Simulation summary

orthorhombic calcium metaplumbate; MS0 (remark: doubtful: it includes the strain energy of another functional's geometry); ΔHf: -1.87 eV per atom
Ba2Co(AsO4)2 (space group P-1); r2SCAN+U; Ba phonon band center: 95 1/cm; Co phonon band center: 206 1/cm; As phonon band center: 326 1/cm; O phonon band center: 429 1/cm
Sr3ZnIrO6 (space group C2/c); r2SCAN; calculated direct gap Eg^dir: 0.19 eV
CaMnGeO4 (space group Pnma); r2SCAN+U; E_above_hull: 0.0 meV/atom; density: 4.08 g/cm³
hexagonal Hf₃Rh₂Al₃ (space group P-62m); r2SCAN; DOS at EF with SOC: 0.40 per eV per atom; cohesive energy including spin-orbit coupling: 5.62 eV per atom
Y3AsN4 (space group I-43m); TASK; calculated TASK band gap indirectness (E_dir − Eg): 0.34 eV
cobalt-tantalum-boron-phosphorus glass (59 at.% Co, 8 at.% Ta, 26 at.% B and 7 at.% P); r2SCAN (remark: a learned potential made the glass); density: 9.094 g/cm³; energy of formation from the elements: -0.121 eV per atom
Ta2Ga5Co (space group C222); r2SCAN; magnetic moment: 0.25 Bohr magnetons per atom
Sr(OH)2 (space group Pnma), Na on Sr's site; r2SCAN with HSE06 band edges (remark: further charges may be stable); ZPL (e⁻ capture at q = 0): 4.16 eV; E_rel (e⁻ capture at q = 0): 1.78 eV; average phonon energy for electron capture in charge state 0: 104 meV; Huang–Rhys factor S (lower bound, electron capture, q = 0): 17.2; classical ΔEb for nonradiative electron capture at charge 0: 0.79 eV; photoluminescence peak energy for radiative recombination of a conduction-band electron with the defect in charge state 0: 2.37 eV
disilicon dinitride oxide (Si₂N₂O), interstitial P diffusion, orthorhombic, -1 charge state; r2SCAN (remark: this method missed its lab check); migration barrier along [0 0 1]: 1.48 eV
tetragonal Tl₂SeBr₂Cl₄ (space group I4/mmm); r2SCAN+rVV10; average Bader volume of Tl: 30.2 Å3; average Bader volume of Se: 13.9 Å3; average Bader volume of Br: 31.2 Å3; average Bader volume of Cl: 27.5 Å3
Ti2W (space group I4/mmm), -1.5% biaxial strain in the (001) plane; SevenNet-0 (machine-learned potential) (remark: without LO-TO splitting); highest-frequency Γ mode without LO–TO splitting: 254 1/cm
Tl2PbUBr8 (space group P-1); r2SCAN+U; per-atom electron population of the occupied U(6d) states: 2.2; per-atom electron population of the occupied U(5f) states: 2.8; mean energy of the filled uranium 5f states measured from the valence band edge: -0.78 eV; per-atom electron population of the occupied Br(4p) states: 5.3; mean energy of the filled bromine 4p states measured from the valence band edge: -1.76 eV
monoclinic zirconium titanate (ZrTiO₄) (space group P2/c), Hᵢ defect; DD-RSH-CAM; transition level ε(+/0) measured from the VBM: 4.16 eV; acceptor ionization energy (0/-): 5.25 eV
trigonal Fr₃PbHg₂F₉ (space group P-3m1); r2SCAN; E_above_hull: 0.0 meV/atom; density: 7.77 g/cm³; SOC-corrected formation energy: -2.312 eV per atom
hexagonal Ba₃Nb₆Si₄O₂₆ (space group P-62m); HSE06; ε∞: 3.95; real part of the refractive index: 1.99; n_max − n_min: 0.174; optical reflectivity at photon energies below Eg: 0.109; electronic polarisability: 64.8 Å³ per formula unit
orthorhombic La₂AgAuZn₄ (space group Amm2); r2SCAN; elastic constant C44: 10.1 GPa; elastic constant C55: 30.5 GPa; elastic constant C66: 32.5 GPa
monoclinic Nb₂WMo₈ (space group C2/m); r2SCAN; ε1 at 633 nm: -1.7; ε2 at 633 nm: 30
monoclinic LiSr₂SiO₄F (space group P2₁/m), T = 300 K; r2SCAN; upper cut-off frequency enclosing 50% of the integrated spectral thermal conductivity κ(ω): 83 1/cm; upper cut-off frequency enclosing 90% of the integrated spectral thermal conductivity κ(ω): 350 1/cm
Fe6Ge2B (space group P-62m); PBEsol; majority-spin plasma energy: 3.0 eV; N(EF) for majority spin: 0.15 per eV per atom; e–ph coupling parameter λ_maj of majority-spin electrons: 0.19; spin-resolved λtr for the majority channel: 0.20; plasma frequency of the minority-spin carriers: 1.0 eV; electron-phonon coupling strength in the minority spin channel: 0.52
Sr2V2O7 (space group P-1), at 600 K; r2SCAN; a-axis lattice thermal conductivity of a single 100 nm grain: 1.3 W/(m·K); intragrain lattice thermal conductivity along b for a grain size of 100 nm: 1.1 W/(m·K); intragranular κ_lat along the c axis (grain size 100 nm): 0.98 W/(m·K)
tetragonal Mg₂Ir (space group I4/mmm); r2SCAN; spectral width of the hyperbolic regime: 0.00 eV; ⟨ε2^inter⟩ (800–2500 nm): 14
orthorhombic LaYbS₃ (space group Pnma); r2SCAN; atomic volume: 24.6 Å^3/atom; vs observed: LaYbS3 (Cmcm): volume = 23.58 Å³/atom (diffraction)
tetragonal Na₂HAt (space group P4/nmm); r2SCAN; per-atom electron population of the occupied H(1s) states: 1.6; mean energy of the filled hydrogen 1s states measured from the valence band edge: -0.75 eV; per-atom electron population of the occupied At(6p) states: 5.7; mean energy of the filled astatine 6p states measured from the valence band edge: -1.32 eV